{"formula": "BN", "sg": "P-6m2", "xc": "GW (G0W0 from PBE)", "calculated electronic band gap [eV]": 6.0, "measured": "optical gap = 6.04 eV (deep-UV cryogenic micro-photoluminescence of the exciton)"}
{"formula": "Be₂NaRb₃F₈", "sg": "P3̄m1, no. 164", "xc": "HSE06", "calculated electronic band gap [eV]": 9.1}
{"formula": "OsP₂", "sg": "Pnnm, no. 58", "case": "in the OsAs₂ lattice", "xc": "PBE", "calculated electronic band gap [eV]": 0.5, "measured": "unstrained OsP2 (C18, Pnnm): band gap = 1.2 eV"}
{"formula": "Al₄SiC₄", "sg": "I4/m, no. 87", "xc": "r2SCAN", "calculated electronic band gap [eV]": 0.1, "measured": "Al4SiC4 (hexagonal, P63mc): band gap = 2.4 eV (single crystal, UV-Vis-NIR transmittance)"}